Simulation summary

Formula	Space group	Case	measured	Functional	Remark	Bulk modulus B<sub>0</sub> [GPa]
Ca<sub>3</sub>S<sub>8</sub>Sr<sub>3</sub>Ti	R-3m, No. 166	-	-	r2SCAN+rVV10	-	55
Ba<sub>4</sub>Mn<sub>2</sub>O<sub>7</sub>	Cmce, No. 64	-	-	r2SCAN+U	-	95
Ca2Ni4As3P	P-4m2	-	-	DFT (r2SCAN)	-	112
BaCuGdTe<sub>3</sub>	Cmcm, No. 63	-	-	r2SCAN+rVV10	-	41
BNRuY	P4/nmm, No. 129	-	-	DFT (r2SCAN)	-	210
alpha-Ta2C	P-3m1	-	-	DFT (r2SCAN)	-	273
rock salt hafnium carbide	Fm-3m, No. 225	-	bulk modulus = 241 GPa (298 K)	DFT (r2SCAN)	-	246
Au<sub>2</sub>ScSn	P4/mmm, No. 123	-	-	DFT (PBEsol)	-	114
B<sub>2</sub>Fe<sub>3</sub>	P4/mbm, No. 127	non-spin-polarized	-	DFT (r2SCAN)	-	331
NbO<sub>6</sub>SbTi	P-1, No. 2	-	-	DFT (r2SCAN)	-	114
RhRu<sub>3</sub>	P6<sub>3</sub>/mmc, No. 194	-	-	DFT (r2SCAN)	-	327
IrRh<sub>2</sub>Zn<sub>5</sub>	I4/mmm, No. 139	-	-	DFT (r2SCAN)	-	185
calcium chromate (CaCrO<sub>4</sub>)	I4<sub>1</sub>/amd, No. 141	-	bulk modulus = 103.7 GPa (powder, energy-dispersive X-ray diffraction in a diamond anvil cell)	PET-OMAD-S (machine-learned potential)	-	75
barium pyroarsenate (Ba<sub>2</sub>As<sub>2</sub>O<sub>7</sub>)	Imma, No. 74	-	-	DFT (PBEsol)	-	138
CdIn<sub>4</sub>SSb<sub>4</sub>	Imm2, No. 44	-	-	DFT (r2SCAN)	-	44
Al<sub>2</sub>La<sub>4</sub>O	I4/mmm, No. 139	-	-	hybrid DFT (HSE06)	-	56
NbTa<sub>4</sub>Ti	F-43m, No. 216	-	-	DFT (PBEsol)	-	179
Ag<sub>2</sub>Br<sub>6</sub>CdSn	R3, No. 146	-	-	DFT (r2SCAN)	-	36
Ti3Rh	Cmcm	-	-	DFT (r2SCAN)	-	148
ordered ZnSe<sub>0.5</sub>S<sub>0.5</sub>	P3m1, No. 156	-	-	DFT (r2SCAN)	-	71
O<sub>6</sub>PtTeZn	P-31c, No. 163	-	-	DFT (r2SCAN)	-	150
LaSc<sub>2</sub>Zn<sub>3</sub>	P4/mmm, No. 123	-	-	DFT (r2SCAN)	-	67
Ca<sub>2</sub>Pd<sub>2</sub>Sn	Fdd2, No. 43	-	-	DFT (r2SCAN)	-	60
Ir<sub>2</sub>Mn	C2/m, No. 12	-	-	DFT (PBEsol)	not the ground state; doubtful	365